First-principles data

| compound | space group | system | functional | remark | result | experiment |
|---|---|---|---|---|---|---|
| Cu2HgSiSe2S2 | Fmm2, No. 42 | vanadium-for-Cu substitution, optimal growth conditions for forming the defect | r²SCAN with HSE06 band edges | further charges may be stable | energy of defect formation with the Fermi level at the gap centre 1.75 eV | - |
| Na6MnS4 | P63mc, No. 186 | - | DFT (r2SCAN) | - | 1D u_rms(Na) at 0 K 0.074 Å; 1D u_rms(Mn) at 0 K 0.049 Å; 1D u_rms(S) at 0 K 0.059 Å | - |
| Ba0.743Sr0.257O2 | I4/mmm, No. 139 | chemically disordered alloy | hybrid DFT (HSE06) | - | calculated fundamental gap including spin–orbit effects 4.16 eV; calculated bowing parameter b of the energy gap -0.69 eV | - |
| Fr2Li2CoO4 | P-1, No. 2 | - | r²SCAN+U | - | cell volume per atom 17.5 Å³ per atom | - |
| Ta2PtSe4S2 | C2/m, No. 12 | - | r²SCAN+rVV10 | - | average net Bader charge per Pt atom -0.05 e; average net Bader charge per Ta atom 1.95 e; average net Bader charge per Se atom -0.52 e; average net Bader charge per S atom -0.88 e | - |
| BeIn2SnAs2P2 | C2, No. 5 | at a pressure of 1 GPa | hybrid DFT (HSE06) | - | cell volume per atom 23.5 Å³ per atom | - |
| Sr2ZnAs2 | Cmc21 | - | r²SCAN+rVV10 and r²SCAN | - | Raman shift Δν̃ of the most intense peak 99 cm-1; percentage contribution of the strongest mode to the total integrated Raman intensity 25; absolute Raman efficiency of the dominant peak 1100 ×10⁻⁹ per cm per sr; differential Raman cross section per unit volume summed over all lines 4300 ×10⁻⁹ per cm per sr; average electronic permittivity ε_el 9.06 | - |
| TlSbSe2 | P1, No. 1 | V_Se (q = 0) defect (site 3 of 4), simulation box of 32 atoms | DFT (PBEsol) | doubtful: the result may have an error that comes from the set-up or the analysis | average outward displacement of the defect's nearest neighbors -0.457 Å | - |
| Sc2NiGe2 | C2/m, No. 12 | - | DFT (r2SCAN) | - | DOS at E_F 0.49 per eV per atom | - |
| CaMg2Bi2 | P-3m1, No. 164 | - | B3LYP | - | cell length a 4.788 Å; length of lattice vector c 7.827 Å | a = 4.733, c = 7.678 Å (CaAl2Si2 type, trigonal, 300 K, neutron powder diffraction) |
| Y5Ni6 | Cmmm | - | DFT (r2SCAN) | - | L* 81; a* 0.00; CIELAB b* 3; CIELAB chroma C* 3 | - |
| Sn3S4Se2 | Cm, No. 8 | - | PET-OMAD-S+D3(BJ) (machine-learned potential) | - | cell volume per atom 21.9 Å³ per atom | - |